{"formula": "Cd1 La1 Rh3 S2", "sg": "R-3m, #166", "xc": "GGA-PBE", "theoretical density [g/cm3]": 7.45, "energy relative to competing phases [meV per atom]": 84, "atomisation energy per atom [eV atom⁻¹]": 4.85, "density of states at the Fermi level [per eV per atom]": 0.36}
{"formula": "rock salt HfC", "sg": "Fm-3m, #225", "xc": "PBEsol+SOC", "N(E) within ~0.4 eV of E_F [states/eV per atom]": 0.143}
{"formula": "Ba2 I1 Pd2", "sg": "P63/mmc, #194", "xc": "r2SCAN+rVV10", "theoretical density [g/cm3]": 6.10, "energy relative to competing phases [meV per atom]": -7, "atomisation energy per atom [eV atom⁻¹]": 4.02, "density of states at the Fermi level [per eV per atom]": 0.34}
{"formula": "Mo2 Ti1", "sg": "P-3m1, #164", "xc": "EAM (force field)", "C44 [GPa]": 72.22, "ν_H": 0.292, "longitudinal wave velocity of the polycrystalline aggregate [km/s]": 5.987, "polycrystalline transverse sound velocity [km/s]": 3.242, "Debye temperature (elastic) [K]": 424.6}
{"formula": "B2 ScCd", "sg": "Pm-3m, #221", "xc": "AM05", "mean atomic volume [Å³ per atom]": 20.9}
{"formula": "GaSb, doped with 10^20.05 cm⁻³ Zn, grown at 700 °C with anion share 0.55 and 10^−1 bar of hydrogen, annealed at 400 °C", "xc": "r2SCAN", "decimal logarithm of the hole number density per cubic centimetre": 20.05, "acceptor ionization energy E_A [eV]": 0.0106, "log₁₀ of the concentration of compensating charges in cm⁻³": 13.95, "log₁₀ solid solubility (cm⁻³)": 20.74, "supersaturation in energy terms [eV]": -0.498}
{"formula": "In1 La6 N3", "sg": "Amm2, #38", "xc": "GGA-PBE", "formation energy [eV atom⁻¹]": -0.92}
{"formula": "wurtzite CdO", "sg": "P63mc", "case": "(11-20) surface, 7.3 Å film", "xc": "r2SCAN+D3(BJ)", "calculated bandgap [eV]": 1.01, "experiment": "bulk CdO (Fm-3m): band gap 0.84 eV (100 K, thermoreflectance)"}
{"formula": "RbAuBr3", "sg": "C2/m", "xc": "HSE06", "calculated min. direct gap [eV]": 0.85}
{"formula": "Cr2 F6 V1", "sg": "P21/c, #14", "xc": "r2SCAN+U", "magnetization M [μ_B/atom]": 0.56}
{"formula": "Li1 Lu1 Pt1 Sn1", "sg": "F-43m, #216", "xc": "GGA-PBE", "theoretical density [g/cm3]": 11.16, "energy relative to competing phases [meV per atom]": -30, "atomisation energy per atom [eV atom⁻¹]": 4.51}
{"formula": "Ba2 O6 Ti1 Zr1", "sg": "P4mm, #99", "xc": "GGA-PBE", "calculated largest E_g near the Fermi energy [eV]": 2.378, "calculated energy separation between the highest filled and lowest empty states [eV]": 2.378, "experiment": "Ba2 O6 Ti1 Zr1 (alloy, Pm-3m): band gap 3.3 eV (diffuse reflectance)"}
{"formula": "Ag1 Cu1 Sn1", "sg": "F-43m, #216", "xc": "r²SCAN", "softest optical mode frequency at q = 0 (negative if unstable) [cm-1]": 116.4, "λ_ep": 0.377, "average distance an electron travels between collisions at 300 K [nm]": 14.43}
{"formula": "Cd1 Mg1 Se4 Sn1", "sg": "Pnma, #62", "xc": "r²SCAN", "calculated bandgap [eV]": 1.19}
{"formula": "Mg1 Nd1 Pt1", "sg": "P-62m, #189", "xc": "r²SCAN", "formation energy [eV atom⁻¹]": -0.96}
{"formula": "As1 Ge2 P3", "sg": "Pnma, #62", "case": "temperature: 300, bands: hse06, carriers: holes, doping: 19", "xc": "AMSET without the carriers' screening of phonons (r2SCAN's bands fitted to HSE06's, with spin-orbit coupling)", "relative contribution of polar optical phonons to hole scattering in the pure crystal at 300 K [%]": 72, "hole POP scattering rate at 300 K (undoped crystal) [per ps]": 6.7, "Seebeck coefficient calculated with AMSET at 300 K and a hole concentration of 10¹⁹ cm⁻³ [μV/K]": 384}
{"formula": "Au2 C4 N4 Pb1", "sg": "I4/mmm, #139", "xc": "HSE06", "calculated bandgap [eV]": 0.67}
{"formula": "Ni3InN", "sg": "Pm-3m", "xc": "PET-OMAD-S (machine-learned potential)", "remark": "without LO-TO splitting", "top zone-centre optical mode [cm-1]": 532}
{"formula": "AlB5N6", "sg": "P31m", "xc": "GGA-PBEsol", "theoretical Vickers hardness (H_v, empirical model) [GPa]": 41.70, "longitudinal wave velocity of the polycrystalline aggregate [km/s]": 14.26, "polycrystalline transverse sound velocity [km/s]": 8.900, "Debye temperature (elastic) [K]": 1560}
{"formula": "Al3 Ga1 N4", "sg": "Pm, #6", "xc": "HSE06", "calculated min. direct gap [eV]": 4.95, "theoretical density [g/cm3]": 4.04, "energy relative to competing phases [meV per atom]": 4, "experiment": "Al0.75Ga0.25N (alloy, wurtzite, P63mc): band gap 5.25 eV (film, 300 K, deep-UV photoluminescence)"}
{"formula": "B3 C2 Gd2 Ni3", "sg": "P4/nmm, #129", "xc": "r²SCAN", "theoretical density [g/cm3]": 7.94, "energy relative to competing phases [meV per atom]": 1, "atomisation energy per atom [eV atom⁻¹]": 6.11, "density of states at the Fermi level [per eV per atom]": 0.30}
{"formula": "Br2 F4 K2 Mn1", "sg": "C2/m, #12", "xc": "r2SCAN+U", "maximum local magnetic moment [Bohr magnetons]": 2.67, "μ_0M_s [T]": 0.00, "energy of the lowest non-ferromagnetic order relative to the ferromagnetic state [meV per magnetic atom]": -1}
{"formula": "MnNiCl4", "case": "In substituting for Mn in a sheet, 16.7% In", "xc": "HSE06", "E_vac − E_VBM [eV]": 4.29}
{"formula": "Bi1 Fe1 S1", "sg": "P21/c, #14", "case": "no spin", "xc": "r²SCAN", "mean atomic volume [Å³ per atom]": 17.7}
{"formula": "Sr2Ir3Pt3B4", "sg": "P6/mmm", "xc": "r²SCAN", "bulk modulus K [GPa]": 209}
{"formula": "Ge1 Ta1", "sg": "P63/mmc, #194", "xc": "r²SCAN", "N(E) within ~0.2 eV of E_F [states/eV per atom]": 0.839, "average Fermi velocity [10⁵ m/s]": 4.052, "ħω_p (directional average) [eV]": 4.740, "intraband plasma frequency ω_p (E ∥ ab) [eV]": 4.135, "ħω_p,c [eV]": 5.762, "direction-averaged ρλ [10⁻¹⁶ Ω m²]": 11.46}
{"formula": "As2 Cs1 Fe2", "sg": "I4/mmm, #139", "xc": "r²SCAN", "bulk modulus K [GPa]": 35}
{"formula": "In1 Nb1 Ti2", "sg": "Fm-3m, #225", "xc": "isotropic Eliashberg theory in PBEsol", "isotropic Eliashberg T_c [K]": 0.3}
{"formula": "BaPtSn3", "sg": "I4mm", "xc": "r²SCAN", "theoretical density [g/cm3]": 8.42, "energy relative to competing phases [meV per atom]": -64, "atomisation energy per atom [eV atom⁻¹]": 4.23, "density of states at the Fermi level [per eV per atom]": 0.34}
{"formula": "Ba1 Bi1 F1 O2", "sg": "P4/nmm, #129", "xc": "r2SCANh", "formation energy [eV atom⁻¹]": -2.41}
{"formula": "zinc blende GaP", "sg": "F-43m, #216", "case": "-0.8% biaxial strain in the (001) plane", "xc": "GGA-PBE", "mean atomic volume [Å³ per atom]": 21.0, "experiment": "unstrained GaP (F-43m): volume 20.24 Å³/atom (diffraction)"}
{"formula": "RbBe2F5", "sg": "P31m", "xc": "r2SCAN+rVV10", "theoretical density [g/cm3]": 3.18, "energy relative to competing phases [meV per atom]": 12, "atomisation energy per atom [eV atom⁻¹]": 5.08}